Simulation summary

Mn3O4 (No. 141) by HSEsol (remark: without LO-TO splitting) -> maximum zone-center phonon frequency (no LO-TO splitting) 686 1/cm; vs measured: highest zone-centre phonon 660 cm⁻¹ (tetragonal spinel, single crystal, 300 K, Raman scattering)
MgBeZn2Te4 (R3m), -2.4% biaxial strain in the (10-10) plane, other dimensions held by r2SCAN -> lowest optical phonon frequency at Γ (imaginary shown as negative) 31.37 1/cm